Compound; Space group; System; expt.; Functional; Remark; Result
Ag2 Mg1 Ni3; P-3m1; -; -; PET-OMat-S (machine-learned potential); -; incompressibility 121 GPa
Ge4C; R3m; +3% biaxial strain in the (0001) plane, other dimensions held; -; r2SCAN; -; "average distance from each atom to its closest neighbor 2.216 Å; shortest Ge–X distance (X in the first shell) 1.993 Å; longest Ge bond length in the first coordination shell 2.474 Å"
Sr3Mg2CdZn3Sb6; P31m; -; -; r2SCAN; -; volume 28.9 Å³ per atom
F5 O1 Tl2 W1; I4mm; -; -; r²SCAN+U+rVV10 shifted to the HSE06 gap; -; "refractive index in the long-wavelength limit 1.85; clamped-ion dielectric permittivity ε(∞) 3.41; n(589 nm) 1.89; optical anisotropy Δn in the long-wavelength limit 0.100; optical birefringence at 589 nm 0.109; V-number 27"
Ni4Au3In3; P2/m; -; -; MACE-MPA-0 (machine-learned potential); without LO-TO splitting; highest Γ-point phonon frequency 195 cm⁻¹
Cs3 Nb1 Po4; I-43m; -; -; r²SCAN + SOC; -; bandgap (r2SCAN, SOC included) 0.88 eV
Cu1 La1 Ni4; P-6m2; -; -; r2SCAN; -; "single-crystal elastic constant C11 207 GPa; single-crystal elastic constant C12 107 GPa; single-crystal elastic constant C13 94.3 GPa; single-crystal elastic constant C33 263 GPa; single-crystal elastic constant C44 61.7 GPa"
Ga1 La1 Se2; R-3m; -; -; HSE06; -; calculated bandgap energy 1.54 eV
C54 TiSi2; Fddd; -; volume 14.14 Å³/atom (diffraction); vdW-DF3-opt1; -; volume 14.0 Å³ per atom
In1 Mg1 Sb1 Sn1; P4mm; -; -; SevenNet-l3i5 (machine-learned potential); -; "c11 44.68 GPa; c12 42.00 GPa; c13 41.87 GPa; c33 40.76 GPa; c44 3.51 GPa"
Si1 Te3; Pnma; -; -; r²SCAN+rVV10; -; d_NN(Si–Te) 2.52 Å
In1 Ir1 Sc2; P4/mmm; -; -; r2SCAN; -; "position of the reflectivity dip 400 nm; R_min at the reflectivity dip 41 %"
lutetium scandate (LuScO3); P63cm; temperature: 300 K; -; r2SCAN; -; "Λ_median of heat-carrying phonons 68 nm; median v_g of heat-carrying phonons 3.0 km/s; median phonon lifetime (heat-carrying modes) 21 ps"
Hf2TiS5Se; -; neutral S vacancy (site 3 of 5) in a sheet, 27-atom cell; -; r²SCAN+D3(BJ)-ATM; -; "calculated max. energy gap near E_F 1.090 eV; calculated HOMO-LUMO gap 0.000 eV"
Ge4 Hf1 Ni4 Zr2; Immm; -; -; r2SCAN; -; mean imaginary dielectric constant ε₂ due to interband transitions at wavelengths of 800 to 2500 nm 32
Mg1 Sn1; P4/mmm; (112) facet; -; r2SCAN; -; surface energy σ 0.52 J/m²
Ge1 Li1 Os1 Ta1; F-43m; -; -; PET-OMat-S+D3(BJ) (machine-learned potential); -; enthalpy of formation -0.41 eV/atom
wurtzite AlN; P63mc; Mg on Al's site next to Zn on Al's site; -; HSE06; shallow levels aren't counted; "maximum stable charge 1 e; lowest stable charge state -2 e"
Ga1 Hf6 Sb2; P-62m; (10-10) facet, slab thickness = 13.0 Å; -; r²SCAN+D3(BJ)-ATM; -; work function φ 3.86 eV
Ir1 Rh5 Ta4; P-1; -; -; r2SCAN; -; "average Bader volume per Ta atom 13.1 Å3; average Bader volume per Rh atom 16.4 Å3; average Bader volume per Ir atom 18.7 Å3"
Al1 Cu1 Mg2 Te4; I-42m; -; -; the study of doping limits (r²SCAN+rVV10, against HSE06's band edges); -; "p-type pinning level E_pin − E_VBM 0.57 eV; n-type Fermi-level pinning position below the conduction band edge 1.233 eV"
C3H5CdNO2S; P212121; -; -; r²SCAN+rVV10; -; "V_zz at the S nucleus 17.2 ×10²¹ V/m²; S quadrupolar asymmetry parameter η_Q 0.15; S quadrupolar coupling magnitude 28.8 MHz; max. NQR freq. (S) 14.5 MHz"
NaZnP; P63/mmc; neutral Zn-on-Na antisite, 24-atom cell; -; HSE06; -; "calculated max. energy gap near E_F 0.404 eV; calculated HOMO-LUMO gap 0.000 eV"
IrGa; P213; 193Ir Mössbauer spectrum; -; r2SCAN; -; δ(Ir) relative to metallic Ir -1.22 mm/s